DFT results

With r²SCAN, we obtain for W<sub>2</sub>K<sub>2</sub>O<sub>7</sub> (P2<sub>1</sub>/c) an electron density of states mass of 4.2 m_e, an effective density of conduction states at 300 K of 2.2e+20 per cm³, a distance to the next conduction band of 0.00 eV, a hole mass of 2.8 m_e, a hole density of states mass of 10 m_e and an effective density of valence states at 300 K of 8.3e+20 per cm³.

Calculations on TlPa2S5 (I4/mcm) with r2SCAN+rVV10 yield a magnetic moment of 0.12 μB per atom.

Calculations on the S<sub>Zn</sub> defect in ZnY<sub>2</sub>S<sub>4</sub> (Pnma) (in the growth that favours it most) with r2SCAN with HSE06 band edges yield a formation energy with Fermi level at valence band top (charge +4) of 0.83 eV, a formation energy with Fermi level at valence band top (charge +2) of 0.04 eV, a formation energy with Fermi level at valence band top (charge +1) of 0.80 eV, a formation energy with Fermi level at valence band top (charge 0) of 1.77 eV, a formation energy with Fermi level at valence band top (charge -1) of 3.07 eV and a formation energy with Fermi level at valence band top (charge -2) of 4.50 eV.

With PBEsol+DMFT, we obtain for NbRb<sub>2</sub>Br<sub>6</sub> (C2/m) a largest lasting moment of a d shell in the paramagnet of 0.929 μB and a largest instantaneous moment of a d shell of 1.669 μB.

Calculations on Zn<sub>4</sub>Au<sub>2</sub>Sr<sub>3</sub> (C2/m) with r²SCAN yield a mean Bader charge (Sr) of 1.39 e, a mean Bader charge (Au) of -1.32 e and a mean Bader charge (Zn) of -0.38 e.

With PBEsol+DMFT at 600 K, we obtain for Ca4Cu3Mn2O4S4 (Ibam) a resistivity's change with a tenth of the assumed scattering rate of 7 %, a paramagnet's electronic thermal conductivity at 600 K by DMFT of 0.7 W/(m K) and a paramagnet's power factor at 600 K by DMFT of 0.0 μW/(cm K²).

With r2SCAN+rVV10, we obtain for RbCeCdSe3 (Cmcm) an energy above hull of 8 meV/atom, a cohesive energy of 4.01 eV/atom and a density of 5.11 g/cm³.

Calculations on PdCo<sub>2</sub>Rb<sub>2</sub>S<sub>4</sub> (C2/m) with r²SCAN yield a quadrupole coupling size (S) of 8.89 MHz and a highest NQR line (S) of 4.61 MHz.

Calculations on Y<sub>La</sub>-Ge<sub>La</sub> in hexagonal La<sub>2</sub>O<sub>3</sub> with HSE06 yield a metastable transition level above valence band (+1/0) of 4.12 eV and a metastable transition level below conduction band (+1/0) of 1.18 eV.

Calculations on Co<sub>4</sub>Fe<sub>3</sub>Mn (P4/mmm) with r²SCAN yield a colour CIELAB (L*) of 78, a colour CIELAB (a*) of 2, a colour CIELAB (b*) of -1 and a colour CIELAB (C*) of 3.

Calculations on WSTe/WS<sub>2</sub> bilayer with r2SCAN+rVV10 yield a binding energy of 18.47 meV/Å², a spacing of 3.677 Å and an interface dipole of -0.109 eV.

With r²SCAN, we obtain for In<sub>2</sub>PdRh<sub>3</sub>La<sub>2</sub> (P3m1) a formation energy of -0.71 eV per atom.

With HSE06, we obtain for ScSbTe<sub>3</sub> (Pnma) a calculated least direct gap of 1.18 eV.

With r2SCAN+rVV10, we obtain for In<sub>2</sub>MgTe<sub>4</sub> (I-4) (at 600 K) a lattice thermal conductivity of 1.3 W/(m K), an isotopically pure lattice thermal conductivity of 1.3 W/(m K), a lattice thermal conductivity in 100 nm grains of 0.96 W/(m K), a lattice thermal diffusivity of 1.1 mm²/s, an isochoric heat capacity of 1.17 MJ/(m³ K) and a heat capacity weighted anharmonic linewidth percent of frequency of 2.9.

With HSE06, we obtain for LaRhSb2 (P4/nmm) a sizes of the largest moments within atomic spheres (Rh) of 0.45 μB.

Calculations on Cu<sub>3</sub>AsS<sub>4</sub> (Pmn2<sub>1</sub>) with HSE06+D3 yield a calculated least direct gap of 1.40 eV, a calculated band gap with spin-orbit coupling of 1.40 eV, a density of 4.65 g/cm³ and an energy above competing phases of -37 meV/atom. Measurements on Cu3AsS4 (Pmn21) find a smallest direct gap of 1.44 eV (optical and photocurrent spectra), a band gap of 1.24 eV and a density of 4.5 g/cm³ (enargite).